Experiments find that AgInSe2 (I-42d, chalcopyrite, optical absorption, 100 K) has a band gap of 1.23 eV.
Experiments find that Ga5As4P (F-43m, 300 K) has a band gap of 1.62 eV.
Experiment gives Sn0.96Fe0.04O2 (P42/mnm, room-temperature diffuse reflectance) a band gap of 3.52 eV.
Experiment gives AgGaS2 (I-42d) a band gap of 2.73 eV.
Experiment gives BiOI (P4/nmm, film, diffuse reflectance) a band gap of 2.0 eV.
Experiments find that CuIn0.4Ga0.6S1.2Se0.8 (I-42d, optical absorption, 295 K) has a band gap of 1.71 eV.
Experiment gives TiO2 (I41/amd, powder, anatase, UV-VIS-NIR reflection spectroscopy, 300 K) a band gap of 3.26 eV.